Simulation summary

According to r2SCAN+rVV10, orthorhombic SrNi2Si (Pmmn, #59) has a density of 5.34 g/cm³, a cohesive energy of 4.64 eV/atom and a states at Fermi level of 0.31 per eV per atom.
According to DFT (PBEsol), tetragonal KCdSb (P4/nmm, #129) has a lattice constant a of 4.776 Å, a lattice constant c of 8.193 Å, a density of 4.856 g/cm³ and a mean distance to the nearest neighbour of 3.146 Å. Experimentally, KCdSb (P4/nmm) has a = 4.778, c = 8.277 Å (tetragonal, powder XRD).
According to r2SCAN meta-GGA, monoclinic K2Li2SiSe4 (P2/c, #13) has a magnetic moment of 0.0 μB/atom.
At the DFT (PBE) level, orthorhombic VMn2B2C (Cmmm, #65) shows a density of 6.30 g/cm³, an energy above competing phases of 13 meV/atom, a cohesive energy of 6.08 eV/atom and a states at Fermi level of 0.58 per eV per atom.
At the DFT (PBE) level, Zr2IrCu (Fm-3m) shows a formation energy of -0.5 eV/atom.
According to r2SCAN+rVV10, monoclinic silver nitrate (C2/c, #15) has a calculated band gap of 2.0 eV.
At the DFT (PBE) level, tetragonal PdPtGe (I-4m2, #119) shows a formation energy of -0.4 eV/atom.
According to r2SCAN+U, a neutral O vacancy in RbCoO2 (I-42d) has a change of the net moment by a vacancy of 0.00 μB.